Simulation summary

formula  symmetry  theory  result  observed
B2O4Sr  Pbcn  r²SCAN shifted to the HSE06 gap  refractive index along the a axis at 589 nm 1.67; refractive index along the b axis at 589 nm 1.63; c-axis refractive index at 589 nm 1.56  refractive index 1.65 (powder, at 589 nm, middle principal value, grain immersion)
CuF6LiSc  P4_2nm  r²SCAN shifted to the HSE06 gap  index of refraction at 589 nm for light polarized perpendicular to the c-axis 1.48; c-axis refractive index at 589 nm 1.49  -
NiO4PtZn  Imma  r²SCAN+U shifted to the HSE06 gap  refractive index along the a axis at 589 nm 2.29; refractive index along the b axis at 589 nm 2.43; c-axis refractive index at 589 nm 2.39  -
CdCu2Se4Si  I-42m  r²SCAN shifted to the HSE06 gap  index of refraction at 589 nm for light polarized perpendicular to the c-axis 2.97; c-axis refractive index at 589 nm 3.05  -
AsBiCa2Zn  P2_1/m  r²SCAN+rVV10 shifted to the HSE06 gap  refractive index along the b axis at 589 nm 4.32; refractive index at 589 nm at 28° to the c axis 4.26; 589 nm refractive index along an indicatrix axis inclined at 12° to a 4.75  -
CK2N4O5  P2_1/c  r²SCAN shifted to the HSE06 gap  refractive index along the b axis at 589 nm 1.55; 589 nm refractive index along an indicatrix axis inclined at 3° to a 1.72; RI at 589 nm (close to the ab-plane normal) 1.92  -
F12Sn5  P2_1/c  r²SCAN shifted to the HSE06 gap  refractive index along the b axis at 589 nm 1.76; refractive index at 589 nm at 21° to the c axis 1.76; 589 nm refractive index along an indicatrix axis inclined at 16° to a 1.79  -
Li2HgP4O12  P21/c  r²SCAN shifted to the HSE06 gap  refractive index along the a axis at 589 nm 1.63; refractive index along the b axis at 589 nm 1.66; refractive index at 589 nm normal to the ab plane 1.68  -
LuWO4  I41/a  r²SCAN+U shifted to the HSE06 gap  index of refraction at 589 nm for light polarized perpendicular to the c-axis 2.32; c-axis refractive index at 589 nm 2.20  -
F6Na2RbSb  R3  r²SCAN shifted to the HSE06 gap  index of refraction at 589 nm for light polarized perpendicular to the c-axis 1.56; c-axis refractive index at 589 nm 1.51  -
Cl3KMn  Pnma  r²SCAN+U shifted to the HSE06 gap  refractive index along the a axis at 589 nm 1.75; refractive index along the b axis at 589 nm 1.76; c-axis refractive index at 589 nm 1.75  -
Tl2PbGeS4  P21/c  r²SCAN shifted to the HSE06 gap+SOC  refractive index at 589 nm at 32° to the c axis 3.22; refractive index along the b axis at 589 nm 3.26; 589 nm refractive index along an indicatrix axis inclined at 28° to a 3.26  -
KLi6O6W  R-3m  r²SCAN+U shifted to the HSE06 gap  index of refraction at 589 nm for light polarized perpendicular to the c-axis 1.93; c-axis refractive index at 589 nm 1.90  -
I3KO13V2  Ima2  r²SCAN shifted to the HSE06 gap  refractive index along the a axis at 589 nm 2.55; refractive index along the b axis at 589 nm 2.17; c-axis refractive index at 589 nm 2.13  -
As2O9Pb2V  P2_1/c  r²SCAN+U shifted to the HSE06 gap  589 nm refractive index along an indicatrix axis inclined at 14° to a 2.08; refractive index along the b axis at 589 nm 2.09; refractive index at 589 nm at 11° to the c axis 2.16  -
K3S3Sc  C2/m  r²SCAN+rVV10 shifted to the HSE06 gap  refractive index at 589 nm at 30° to the c axis 1.87; refractive index along the b axis at 589 nm 1.95; 589 nm refractive index along an indicatrix axis inclined at 41° to a 1.96  -